## BaMn2N2 (I4/mmm, No. 139)
DFT-r2SCAN results
V/N: 15 Å³/atom

## Rb2Hg2Te3 (I4/mmm), no spin
HSEsol results
V/N: 35 Å³/atom

## Hg3Te2I2 (C2, No. 5), ISPIN = 1
r2SCAN+rVV10 results
V/N: 36 Å³/atom
experiment: Hg3Te2I2 (C2/c): volume = 34.77 Å³/atom (diffraction)

## purple plague (AuAl2), at 7.5 GPa
DFT-r2SCAN results
V/N: 17 Å³/atom
experiment: AuAl2 (Fm-3m) at ambient pressure: volume = 18.00 Å³/atom (diffraction)

## Hf2Zr2Cu3 (P6/mmm)
DFT-r2SCAN results
V/N: 17 Å³/atom

## Mo3Ni (Pm-3m, No. 221)
MACE-MPA-0 (machine-learned potential) results
V/N: 14 Å³/atom

## SrRh2Bi2 (I4/mmm, No. 139)
r2SCAN+rVV10 results
V/N: 25 Å³/atom

## Tl2HgSnTe4 (I-42m, No. 121)
r2SCAN+rVV10 results
V/N: 33 Å³/atom
experiment: volume = 31.54 Å³/atom (175 K, diffraction)

## rock-salt titanium carbide
DFT-r2SCAN results
V/N: 10 Å³/atom
experiment: volume = 10.13 Å³/atom (diffraction)

## rutile manganese(II) fluoride
DFT-r2SCAN results
V/N: 13 Å³/atom
experiment: volume = 13.10 Å³/atom (diffraction)

## CdCo2Ge (Fm-3m)
DFT-PBEsol results
V/N: 13 Å³/atom

## AgTaSe2 (P63mc, No. 186)
r2SCAN+rVV10 results
V/N: 20 Å³/atom

## YGaN2 (P-4m2)
AM05 results
V/N: 15 Å³/atom

## Pd3Hg (I4/mmm, No. 139)
r2SCAN+rVV10 results
V/N: 16 Å³/atom

## Li2CaGeO4 (lithium calcium germanate) (I-42m, No. 121), biaxial ε_∥ = +3%, (001) plane
DFT-r2SCAN results
V/N: 11 Å³/atom
experiment: unstrained Li2CaGeO4 (I-42m): volume = 10.89 Å³/atom (diffraction)

## LaPd2GaSb (P4/nmm, No. 129), 1/1 SL
PET-MAD-S 1.6 (machine-learned potential) results
V/N: 21 Å³/atom